With DFT-HSE06, we obtain for rhombohedral Ga3Al4N7 in R-3m, No. 166 a calculated widest band gap in the vicinity of the Fermi level of 4.029 eV and a calculated energy gap between occupied and unoccupied states of 4.029 eV.

Calculations on substitutional Au on the B site in chalcopyrite CuBS2 (sublattice concentration 1/8) with DFT (LDA) yield a calculated widest band gap in the vicinity of the Fermi level of 1.768 eV and a calculated energy gap between occupied and unoccupied states of 0.000 eV. Measurements on undoped CuBS2 (I-42d) find a band gap of 3.61 eV (powder, UV-Vis diffuse reflectance).

Calculations on a two-dimensional structure of Mg2Ga2S2Se3 with DFT-HSE06 yield a calculated widest band gap in the vicinity of the Fermi level of 1.835 eV and a calculated energy gap between occupied and unoccupied states of 1.835 eV.

Calculations on substitutional Ga on the Mg site in wurtz-stannite MgCu2SiS4 (sublattice concentration 1/4) with DD-r2SCANH (remark: doubtful) yield a calculated widest band gap in the vicinity of the Fermi level of 1.148 eV. Measurements on undoped MgCu2SiS4 (orthorhombic, Pmn21) find a band gap of 3.2 eV.

With r2SCANh, we obtain for substitutional Zn on the Ga site in orthorhombic K2LiGaAs2 in Cmce, No. 64 (sublattice concentration 1/4) (remark: doubtful: the k-mesh, or the interpolation on it, may be too coarse) a calculated widest band gap in the vicinity of the Fermi level of 1.299 eV, a cell spin magnetic moment of 1 Bohr magnetons and a largest local magnetic moment (spin contribution) of 0.078 Bohr magnetons.

With DFT-r2SCAN, we obtain for P substituting for Sb (next to 4 Al) in GaAl4As2Sb3 in Cm (1 in 18) a calculated widest band gap in the vicinity of the Fermi level of 1.081 eV and a calculated energy gap between occupied and unoccupied states of 1.081 eV.

With PBE0-1/3, we obtain for Mg substituting for In (next to 1 As and 3 Sb) in InAlAsSb in P3m1 (1 in 8) a calculated widest band gap in the vicinity of the Fermi level of 0.693 eV and a calculated energy gap between occupied and unoccupied states of 0.000 eV.

With DFT-r2SCAN, we obtain for In3Al2AsSb4 in C2 a calculated widest band gap in the vicinity of the Fermi level of 0.539 eV and a calculated energy gap between occupied and unoccupied states of 0.539 eV.

Calculations on a neutral In vacancy (site 2 of 3) in In7AlP8 in Fmm2 (32-atom cell) with DFT-PBEsol yield a calculated widest band gap in the vicinity of the Fermi level of 0.777 eV and a calculated energy gap between occupied and unoccupied states of 0.000 eV.

Calculations on substitutional Sc on the Lu site in tetragonal Lu2MoO6 in I-42m, No. 121 (sublattice concentration 1/8) with DD-r2SCANH yield a calculated widest band gap in the vicinity of the Fermi level of 6.037 eV and a calculated energy gap between occupied and unoccupied states of 6.037 eV.

With DFT-HSE06, we obtain for Ga substituting for Cd (site 2 of 3) in Cd5SSe4 in I-4m2 (1 in 15) a calculated widest band gap in the vicinity of the Fermi level of 1.348 eV and a calculated energy gap between occupied and unoccupied states of 0.000 eV.

Calculations on benitoite-type BaSi4O9 with DFT-HSE06 yield a calculated widest band gap in the vicinity of the Fermi level of 6.211 eV and a calculated energy gap between occupied and unoccupied states of 6.211 eV.

With DFT-HSE06, we obtain for monoclinic Pb7Se3Te4 in Cm, No. 8 a calculated widest band gap in the vicinity of the Fermi level of 0.961 eV and a calculated energy gap between occupied and unoccupied states of 0.961 eV.

Calculations on orthorhombic CsPdCl3 in Ibam, No. 72 with B3LYP yield a calculated widest band gap in the vicinity of the Fermi level of 3.430 eV and a calculated energy gap between occupied and unoccupied states of 3.430 eV.

With DFT-HSE06, we obtain for substitutional Rb on the Cs site in tetragonal CsF2 in I4/mmm, No. 139 (sublattice concentration 1/18) a calculated widest band gap in the vicinity of the Fermi level of 3.654 eV and a calculated energy gap between occupied and unoccupied states of 3.654 eV.

With DFT (LDA), we obtain for a neutral Pb-on-Cd antisite in a sheet of Pb3CdSSe3 (32-atom cell) a calculated widest band gap in the vicinity of the Fermi level of 1.105 eV and a calculated energy gap between occupied and unoccupied states of 1.105 eV.